According to PBEsol, NbRuSi (space group F-43m, cubic) (lattice fixed to that of VRuSi) has a bulk resistivity at room temperature of 45.5 uOhm cm.
According to r2SCAN, CrVO4 (space group I41md, tetragonal) has a net magnetic moment μ of 0.50 μB per atom.
Measurements on ThZn2 (P6/mmm) find a volume of 21.23 Å³/atom (diffraction). According to r2SCAN, ThZn2 (space group P6/mmm, hexagonal) has a V/N of 21.4 A^3/atom.
In the lab, AgHgSI (high-temperature orthorhombic) shows a density of 6.67 g/cm³ (directly measured density). At the r2SCAN level, AgHgSI (space group P2221, orthorhombic) shows a density of 6.43 g cm⁻³, an energy relative to competing phases of 45 meV per atom and a cohesive energy Ec of 2.13 eV atom⁻¹.